formula; symmetry; system; measured; theory; remark; result
Zn2SSe; P-4m2; under biaxial strain of +1.5% in the (001) plane; -; HSE06@PBE; -; theoretical E_gap 2.62 eV
RhY4LiSi4; P21/m; -; -; r2SCAN; -; V/N 20.2 Å3/atom
InScO3; R32; -4.5% biaxial strain in (0001), no Poisson relaxation; -; RPBE; -; "ΔE vs. the undeformed cell 70.35 meV/atom; direction-averaged in-plane stress σip (positive for tension) -21.18 GPa"
delafossite CuInO2; R-3m; -; volume = 13.60 Å³/atom (diffraction); PET-OMAD-S (machine-learned potential); -; V/N 13.7 Å3/atom
CsCrBr3; C2/c; -; -; PBE; -; ΔEf -1.15 eV per atom
Ga2MgGe2O8; P21; -; -; r2SCAN; -; "density ρ 4.43 g/cm^3; E_coh 4.97 eV per atom"
Y2GeO5 (yttrium oxyorthogermanate); C2/c; -; Y2GeO5 (phase not stated): density = 4.83 g/cm³; r2SCAN; -; "density ρ 4.86 g/cm^3; energy relative to competing phases -2 meV/atom; E_coh 6.47 eV per atom"
BaAuSb; P63/mmc; -; -; r2SCAN+rVV10; -; bulk modulus B 53 GPa
CaPdIn4; Cmcm; -; -; r2SCAN; -; ΔEf -0.53 eV per atom
Cd3Se2Br2; Pmc21; -; -; r2SCAN+D4; or more; hole effective mass in the heaviest direction 50 m_e
B2 CuSc; -; -; volume = 17.26 Å³/atom (diffraction); r2SCAN; -; V/N 16.9 Å3/atom
Ga2Zn2Lu; I4/mmm; -; -; r2SCAN; -; "minimum optical vibrational frequency 66 cm-1; highest Γ-point phonon frequency without LO–TO splitting 274 cm-1; lutetium vibration frequency with the remaining atoms frozen 74 cm-1"